Calculated properties

## NaHSe in R3m
r²SCAN results
average volume per atom: 19.4 Å^3/atom

## B2 Co4 Cu1 Hf3 in P4/mbm
r²SCAN results
average volume per atom: 12.5 Å^3/atom

## anti-Ruddlesden-Popper Ca<sub>4</sub>Sb<sub>2</sub>O in #139
r²SCAN+rVV10 results
average volume per atom: 25.2 Å^3/atom
observed: volume 25.53 Å³/atom (diffraction)

## Pd<sub>3</sub>PbBi in #187
r²SCAN+rVV10 results
average volume per atom: 20.2 Å^3/atom